Computed values

## C₄H₁₄F₆N₂O₆P₂U₂ (P2₁/c, #14)
r²SCAN+rVV10 results
average volume per atom: 10 Å3/atom

## AsTeS2 (P1)
r²SCAN+rVV10 results
average volume per atom: 29 Å3/atom

## γ-InSe (R3m, #160)
LDA results
average volume per atom: 28 Å3/atom

## CsLuO₈W₂ (P2/c, #13)
r²SCAN results
average volume per atom: 15 Å3/atom
measured: volume = 14.43 Å³/atom (diffraction)

## HgPb₂STe₂ (Imm2, #44)
MACE-MPA-0 (machine-learned potential) results
average volume per atom: 32 Å3/atom

## Sr2Ag2PSb (P-6m2)
HSE06 results
average volume per atom: 26 Å3/atom

## Ge₃Si₆Sn (Imm2, #44)
HSE06 results
average volume per atom: 22 Å3/atom

## Cr2Ni3Pt4 (C2/m)
r²SCAN results
average volume per atom: 13 Å3/atom

## Pt₆SbZn (P4/mmm, #123), (001) biaxial strain, ε = +2.4%
r²SCAN results
average volume per atom: 16 Å3/atom

## Ir₃MgSc₂ (Cmmm, #65)
r²SCAN results
average volume per atom: 16 Å3/atom

## O₆PbSnTi₂ (R3m, #160)
r²SCAN results
average volume per atom: 13 Å3/atom

## Ca3Si2P4 (P21/c)
r²SCAN results
average volume per atom: 22 Å3/atom

## LaPdTl (P-62m, #189)
r²SCAN results
average volume per atom: 25 Å3/atom
measured: volume = 24.02 Å³/atom (diffraction)

## Fe2GaIrO6 (Ibca)
r²SCAN+U results
average volume per atom: 10 Å3/atom

## MgO₅V₄ (I4/m, #87)
HSE06 results
average volume per atom: 10 Å3/atom

## Hf₂NbSe₃Te₃ (P3m1, #156), (0001) biaxial strain, ε = +2%
r²SCAN+rVV10 results
average volume per atom: 27 Å3/atom